Computed values

[DFT-r2SCAN] alpha-aluminum oxide in R-3c, rhombohedral, Cu–La defect pair (Cu_{i}–La_{Al}) (remark: the host may rearrange around La_Al–Cu_i(-1); the host may rearrange around Cu_i(-1)): association energy (energy released on pairing) for La_{Al}^{0} + Cu_{i}^{-} ⇌ (La_{Al}–Cu_{i})^{-} = 0.84 eV
[DFT-HSE06] substitutional Co on the Ti site at the C49-TiSi2(010)/Si0.5Ge0.5(001) interface, 1.62×10¹⁴ per cm² (remark: another sort of site lies lower; an idealized interface; the same calculation in r2SCAN failed its lab check): electron SBH = 0.50 eV, p-type Schottky barrier height = 0.43 eV
[DFT-r2SCAN] C15 SrRh2: calculated band-gap energy = 0.00 eV; vs experiment: band gap = 0 eV (C15, a metal, no gap)
[DFT-r2SCAN] CaCu2AlS4 in I-42m, tetragonal: ρ × λ (worst axis) = 277 ×10⁻¹⁶ Ω m²
[Boltzmann equation in r²SCAN] BaMg2S3 in Immm: fraction of the phonon thermal conductivity carried by interband tunneling at room temperature (r2SCAN BTE) = 7.42 %, max/min LTC anisotropy at room temperature (DFT-r2SCAN + BTE) = 1.58, smallest principal value of the lattice thermal conductivity tensor at room temperature from the Boltzmann transport equation with r²SCAN = 2.71 W/(m K), average frequency-normalised phonon linewidth at room temperature (Boltzmann transport, r2SCAN) = 2.90 %, r2SCAN BTE lattice thermal conductivity at room temperature, averaged over x, y and z = 3.39 W/(m K), isotropically averaged lattice contribution to the thermal conductivity for a crystallite size of 20 nm at room temperature (DFT, r2SCAN) = 1.94 W/(m K)
[vdW-DF3-opt2] Ba2Tl in I4/mmm: volumetric mass density = 5.89 g cm⁻³, energy relative to the most stable decomposition products = 7 meV/atom, density of states at the Fermi energy = 0.65 per eV per atom
[DFT-r2SCAN] Li2CuPdF6 in P1: formation energy relative to the convex hull = 29 meV/atom, cohesion energy = 3.86 eV/atom, volumetric mass density = 4.46 g cm⁻³
[DFT-HSE06] Ag3NSeO3 in R3c, rhombohedral, S on the N site: (+/0) CTL above the VBM = 1.13 eV, (+/0) CTL below the CBM = 0.73 eV, (0/-) CTL above the VBM = 1.30 eV, (0/-) CTL below the CBM = 0.56 eV
[r²SCAN+rVV10] Hg3Te2Br2 in I2_13, cubic: calculated minimum direct energy gap = 2.03 eV, calculated electronic band gap E_g with SOC included = 1.86 eV; vs experiment: band gap = 2.5 eV
[r²SCAN+rVV10] magnesium selenide in I-43m, cubic: magnetic moment = 0.00 Bohr magnetons per atom
[r²SCAN+rVV10 with HSE06 band edges] Pt(111) on Al2O3(01−12) (corundum structure): E_c − E_F at the interface = 4.66 eV
[MACE-MPA-0 (machine-learned potential)] pyrochlore Lu2V2O7 in Fd-3m, +2.4% uniaxial strain along [110]: lowest ω_opt(Γ) (< 0 if imaginary) = 15.81 cm-1
[DFT-r2SCAN] La2ScCrSe6 in P2_1/c, monoclinic: electron effective mass m* = 0.89 mₑ
[r²SCAN+SOC] CaMgS2 in R-3m, rhombohedral, holes in the valence band: thermopower S with 1e+18 carriers/cm³ at room temperature = 472 uV/K, thermopower S with 1e+19 carriers/cm³ at room temperature = 280 uV/K, thermopower S with 1e+20 carriers/cm³ at room temperature = 130 uV/K, thermopower S with 1e+21 carriers/cm³ at room temperature = 68 uV/K
[SevenNet-l3i5 (machine-learned potential)] Co2RhNi3Zn6 in Immm, orthorhombic: enthalpy of formation = -0.21 eV/atom
[PET-OMat-S (machine-learned potential)] CaVO3 in Cmcm, orthorhombic: cell volume per atom = 17.4 A^3/atom
[r²SCAN+rVV10] Ba6TeSe2S3 in C2/m, (100) surface, ending in Ba over BaSeS, from the bulk band edges: surface IP = 4.16 eV
[DFT-r2SCAN] Sr2CoZnN in P4/mmm, (110) surface, ending in half a plane of Sr over CoZnN: Sr surface-atom displacement along the outward normal, referenced to the slab center = -0.11 Å
[r²SCAN+rVV10] PdSiSe3 in C2/m, monoclinic, at 600 K: κ_L along a in a single 100 nm grain = 0.39 W/(m K), b-axis κ_ph within one 100 nm crystallite = 8.3 W/(m K), phonon thermal conductivity in the c direction inside one 100 nm grain = 0.48 W/(m K)
[DFT-r2SCAN] LaIr3Al2 in P6/mmm, hexagonal: ε″ (interband, 0.5 eV) = 43, ε″ (interband, 0.75 eV) = 45, ε″ (interband, 1 eV) = 37, ε″ (interband, 1.25 eV) = 33, ε″ (interband, 1.5 eV) = 21, ε″ (interband, 2 eV) = 13
[vdW-DF] LaTaN2O in Pbcm, (010) surface, 11.2 Å film: surface IP = 5.05 eV
[DFT (LDA)] IrAu3 in Pm-3m: enthalpy of formation = 0.35 eV/atom
[r²SCAN+rVV10] ZnNpBr6 in P-31m, trigonal: formation energy relative to the convex hull = 39 meV/atom, cohesion energy = 3.28 eV/atom, volumetric mass density = 5.12 g cm⁻³, formation energy per atom including spin-orbit coupling = -1.335 eV/atom
[DFT-HSE06] Rb2WO3(TeO3) in P2_13, cubic: calculated minimum direct energy gap = 4.94 eV, calculated electronic band gap E_g with SOC included = 4.52 eV, volumetric mass density = 5.68 g cm⁻³, energy relative to the most stable decomposition products = 60 meV/atom
[DFT-PBEsol] sodium indate in R3m, rhombohedral: enthalpy of formation = -1.66 eV/atom
[r²SCAN+rVV10 with HSE06 band edges] cubic NaCl(100)/tetragonal TmOI(001) heterostructure (remark: 4f levels left out): band offset VBM(NaCl) − VBM(TmOI) = -0.953 eV, band offset CBM(NaCl) − CBM(TmOI) = 1.72 eV
[RPBE] Mn2FeRh4Sb (100) surface in Pmmn, orthorhombic: E_ad of O using RPBE = -0.17 eV
[DFT-r2SCAN] Y3Bi5O4 in C2, on the lattice of Y3Sc5O4: density of states N(E) averaged over approximately E_F ± 0.4 eV = 0.219 states/eV per atom
[DFT-r2SCAN] AgGaSeS in Cc: mean on-site force constant Φ_ii of Ag = 46 N/m, mean on-site force constant Φ_ii of Ga = 162 N/m, mean on-site force constant Φ_ii of Se = 134 N/m, mean on-site force constant Φ_ii of S = 143 N/m
[DFT-r2SCAN] strontium hexafluorotitanate (11-20) surface in R-3m, rhombohedral, 3.6 Å film: γ_surf = 0.28 J/m^2
[r²SCAN+rVV10 shifted to the HSE06 gap] BaSc2Se4 in Cmcm, orthorhombic: calculated offset of the absorption onset above the band gap = 0.64 eV, photon energy hν at the 10 per micron onset of direct absorption = 2.94 eV, direct-transition absorption coefficient α(589 nm) = 2.0 per μm, η_max of an ideal 0.5 μm thick solar cell (direct transitions only) = 14.2 %
[r²SCAN+rVV10] orthorhombic Cu3Sn(100)/fcc Pt(111): interface separation energy = 4.02 J/m^2, minimum distance across the interface d_min = 2.62 Å, contact potential difference (CPD) = -1.11 eV